Computed values

[BLYP] EuB6 in Pm-3m: isotropic shear modulus = 105 GPa, isotropic Young's modulus = 253 GPa, isotropic Poisson's ratio = 0.209, elastic constant C11 = 413 GPa, elastic constant C12 = 11.3 GPa, elastic constant C13 = 11.3 GPa; vs lab value: C11 415 GPa (single crystal, 200 K, ultrasonic), C12 42 GPa (single crystal, 200 K, ultrasonic)
[r2SCAN+D4] ferrous orthosilicate (Fe2SiO4) in Pnma, #62: isotropic shear modulus = 49.5 GPa, isotropic Young's modulus = 133 GPa, isotropic Poisson's ratio = 0.346, elastic constant C11 = 167 GPa, elastic constant C12 = 97.8 GPa, elastic constant C13 = 111 GPa; vs lab value: shear modulus 50.8 GPa (fayalite, single crystal, 300 K, Hashin-Shtrikman average of single-crystal moduli, resonance), Young's modulus 141 GPa (296 K, from the bulk modulus and Poisson's ratio measured by Chung), Poisson's ratio 0.336 (olivine, single crystal, 298 K, Hill average of single-crystal constants, resonance)
[OFR2] beryllium (Be) in P63/mmc, #194: isotropic shear modulus = 160 GPa, isotropic Young's modulus = 332 GPa, isotropic Poisson's ratio = 0.0396, elastic constant C11 = 313 GPa, elastic constant C12 = 25.9 GPa, elastic constant C13 = 5.6 GPa; vs lab value: shear modulus 147 GPa (isotropic), Young's modulus 300 GPa (bulk), Poisson's ratio 0.05 (hexagonal), C11 292 GPa (hexagonal, single crystal, 298 K, adiabatic), C12 26.7 GPa (single crystal, 298 K, adiabatic), C13 14 GPa (single crystal, 300 K)
[PBE+D3] bütschliite K2Ca(CO3)2: isotropic shear modulus = 22.6 GPa, isotropic Young's modulus = 58.7 GPa, isotropic Poisson's ratio = 0.299, elastic constant C11 = 121 GPa, elastic constant C12 = 38.9 GPa, elastic constant C13 = 28.3 GPa
[BLYP] YCu2 in Imma, #74: isotropic shear modulus = 18.6 GPa, isotropic Young's modulus = 51.6 GPa, isotropic Poisson's ratio = 0.384, elastic constant C11 = 113 GPa, elastic constant C12 = 83.4 GPa, elastic constant C13 = 51.0 GPa
[r2SCANh] alpha-aluminium oxide: isotropic shear modulus = 169 GPa, isotropic Young's modulus = 418 GPa, isotropic Poisson's ratio = 0.235, elastic constant C11 = 513 GPa, elastic constant C12 = 168 GPa, elastic constant C13 = 123 GPa; vs lab value: shear modulus 163 GPa (ceramic, pore-free), Young's modulus 380 GPa (corundum, synthetic), Poisson's ratio 0.27 (sapphire, 293 K), C11 496 GPa (α, single crystal), C12 163.6 GPa (α), C13 110.9 GPa (single crystal, 300 K)
[r2SCAN0] pyrite-type PtSb2 in Pa-3: isotropic shear modulus = 85.5 GPa, isotropic Young's modulus = 211 GPa, isotropic Poisson's ratio = 0.236, elastic constant C11 = 284 GPa, elastic constant C12 = 58.0 GPa, elastic constant C13 = 58.0 GPa; vs lab value: C11 260 GPa (pyrite, single crystal, 298 K, ultrasonic pulse-echo), C12 68 GPa (pyrite, single crystal, 298 K, ultrasonic pulse-echo)
[r2SCAN+D3] siderite (FeCO3) in R-3c (remark: D3 may have made this false): isotropic shear modulus = 49.7 GPa, isotropic Young's modulus = 132 GPa, isotropic Poisson's ratio = 0.330, elastic constant C11 = 238 GPa, elastic constant C12 = 122 GPa, elastic constant C13 = 86.3 GPa; vs lab value: shear modulus 51 GPa (siderite), Poisson's ratio 0.32 (siderite, isotropic polycrystal average), C11 229 GPa (by Brillouin spectroscopy), C12 112 GPa (by Brillouin spectroscopy), C13 75 GPa (by Brillouin spectroscopy); FeCO3 (siderite, R-3c): Young's modulus 125 GPa (film, 298 K, average, polycrystalline corrosion scale grown on carbon steel, Vickers micro-indentation)